- CaTcIrSi<sub>2</sub> [I-4m2]: r2SCAN DOS(E<sub>F</sub>) 0.30 per eV per atom
- 6H-SiC [P6<sub>3</sub>mc], point defect Ti<sub>Si</sub>: the study of a defect (r²SCAN, against HSE06's band edges) defect formation energy E<sub>f</sub> (E<sub>F</sub> at midgap, most favorable chemical potentials) 2.45 eV
- Na<sub>2</sub>PdC<sub>2</sub> [P-3m1], 300 K: r2SCAN κ-weighted median phonon group velocity for transport along the least conductive direction 1.6 km s⁻¹
- CsNa<sub>2</sub>As [Fm-3m]: PBEsol ρ<sub>calc</sub> 3.743 g/cm^3, nearest-neighbor distance averaged over all atoms 3.319 angstrom, lattice parameter a 7.665 angstrom, average nearest-neighbor distance at the 8-coordinate As site 3.319 angstrom
- Li<sub>3</sub>Mg<sub>2</sub>BrO<sub>6</sub> [C2/m]: r2SCAN energy above the hull (EAH) 109 meV atom⁻¹, atomisation energy per atom 3.90 eV atom⁻¹, ρ<sub>calc</sub> 3.63 g/cm^3
- Ca3CuZn8 [R3m]: r2SCAN N_3d(E<sub>F</sub>) of Ca in states/(eV·Ca atom) 0.53, N_3d(E<sub>F</sub>) of Cu in states/(eV·Cu atom) 0.079, N_3d(E<sub>F</sub>) of Zn in states/(eV·Zn atom) 0.008
- CoRuSb<sub>6</sub> [C2/m]: r2SCAN Fermi-level DOS including spin-orbit effects 0.58 per eV per atom
- Pu<sub>2</sub>ICl<sub>3</sub> [C2/m]: r²SCAN+U mean Bader charge on plutonium atoms 1.54 e, mean Bader charge on iodine atoms -0.73 e, mean Bader charge on chlorine atoms -0.78 e
- LiRuF<sub>6</sub> [R-3]: Boltzmann equation in r²SCAN (remark: without scattering by spins) anisotropy factor κ<sub>lat</sub>(max)/κ<sub>lat</sub>(min) at T = 300 K from the BTE with the r2SCAN meta-GGA 1.13, minimum principal component of κ<sub>ph</sub>(300 K) from the BTE at the r²SCAN level 1.64 W m⁻¹ K⁻¹, average lattice thermal conductivity at 300 K (r2SCAN) 1.71 W m⁻¹ K⁻¹
- BaNiReO6 [C2]: r²SCAN+U atomic volume 14 Å³/atom
- alpha-AgSbS<sub>2</sub> [C2/c], point defect Ag<sub>i</sub>: r²SCAN with HSE06 band edges ZPL for capture of a valence-band hole (initial charge state -1) 1.10 eV, relaxation energy for hole capture in charge state -1 0.35 eV, average vibrational quantum for hole capture by a center of charge -1 14 meV, lower bound on the Huang–Rhys factor S for hole capture in charge state -1 24.7, classical barrier height E<sub>b</sub> for nonradiative h⁺ capture at q = -1 0.41 eV, vertical emission energy for radiative hole capture by the -1 state 0.76 eV
- marcasite FeTe2 [Pnnm], N on Te's site: r²SCAN with HSE06 band edges no. of unpaired electrons for defect charge 0 1
- Mg<sub>4</sub>Pd<sub>2</sub>Sn<sub>5</sub> [P2/m]: r2SCAN absorption cross section per particle volume (C<sub>abs</sub>/V) for a small sphere immersed in water, 400 to 700 nm 11 μm²/μm³, absorption cross section per particle volume (C<sub>abs</sub>/V) for a small sphere immersed in water, 700 to 1350 nm 2.1 μm²/μm³
- BaNb2O3(PO4)2 [R-3m], electrons: r²SCAN+SOC Seebeck coefficient at 600 K and a carrier concentration of 1e+18 cm⁻³ -704 μV K⁻¹, Seebeck coefficient at 600 K and a carrier concentration of 1e+19 cm⁻³ -506 μV K⁻¹, Seebeck coefficient at 600 K and a carrier concentration of 1e+20 cm⁻³ -321 μV K⁻¹, Seebeck coefficient at 600 K and a carrier concentration of 1e+21 cm⁻³ -183 μV K⁻¹
- KNiO2 [C2/m]: r2SCAN ΔH<sub>f</sub> -1.3 eV atom⁻¹
- RbBeSnCl<sub>5</sub> [C2/c]: HSE06 calculated minimum direct band gap 3.81 eV, calculated band gap with SOC 3.50 eV, calculated spin-orbit-corrected direct band-gap energy 3.75 eV
- NaSi<sub>3</sub>Ge<sub>3</sub> [Cmc2<sub>1</sub>]: HSE06 DOS within ~0.4 eV of E<sub>F</sub> 0.207 states/eV per atom
- yttrium diboride on InGaAs<sub>2</sub>(110): r²SCAN with HSE06 band edges (remark: this method failed its lab check) n-SBH -0.08 eV, p-SBH 0.60 eV
- Y<sub>2</sub>O<sub>2</sub>Te [I4/mmm], +1% (110) biaxial strain: r2SCAN lattice strain Δd/d<sub>0</sub> of the (110) planes -0.505 %
- SiSeS (010) surface [Ima2]: r²SCAN+rVV10 E<sub>vac</sub> − E<sub>VBM</sub> 6.1 eV
- Ga(SO<sub>4</sub>)(OH) [C2/c]: r²SCAN+SOC SOC-induced valence-band spin splitting 0.00 meV, k-linear spin-splitting coefficient of the valence band 0.00 eV Å, energy separation of the spin-split conduction bands 0.00 meV, spin-splitting coefficient α for conduction electrons 0.00 eV Å
- Ti<sub>3</sub>Sn<sub>7</sub>O<sub>20</sub> [Cmmm], point defect V<sub>O</sub>, 8o site (0.2, 0, 0.3), at the chemical potential limit giving the defect its lowest formation energy: r²SCAN with HSE06 band edges (remark: further charges may be stable) defect formation energy at mid-gap 0.54 eV
- Hf3Zr3GaBi2 [P-62m], +4.5% biaxial strain in the (11-20) plane: MGGAC DOS within ~0.2 eV of E<sub>F</sub> 0.269 states/eV per atom
- Sc4Co3Ga16 [P4/mmm]: r2SCAN reflectance at 450 nm 55 %, reflectance at 550 nm 58 %, reflectance at 633 nm 57 %, reflectance at 650 nm 57 %
- TmVO4 [I41/amd], (110) surface, ending in 2 O over TmV, from the bulk band edges: r2SCAN (remark: 4f levels left out) E<sub>vac</sub> − E<sub>VBM</sub> 8.3 eV
- Rh<sub>3</sub>IrGe<sub>4</sub> [Pm]: r2SCAN calculated band gap with SOC 0.00 eV
- YGe [Cmcm]: r2SCAN DOS(E<sub>F</sub>) 0.46 per eV per atom
- film of R-3m yttrium oxyfluoride (0001) on ML tungsten disulfide: r²SCAN+rVV10 (remark: this method missed its lab check) out-of-plane static dielectric constant of the film 11.3
- Fe<sub>2</sub>Al<sub>3</sub>Ga [C2], +0.5% (001) biaxial strain: r2SCAN min. optical phonon freq. at Γ (imag. as negative) 113.3 cm⁻¹
- Ti2CSb [P63/mmc]: r2SCAN ΔH<sub>f</sub> -0.8 eV atom⁻¹
- SrPbSe<sub>2</sub> [P4/mmm]: LDA atomic volume 28 Å³/atom
- CsIO<sub>3</sub> [R3m]: BLYP atomic volume 24 Å³/atom; vs observed: volume = 20.37 Å³/atom (296 K, diffraction)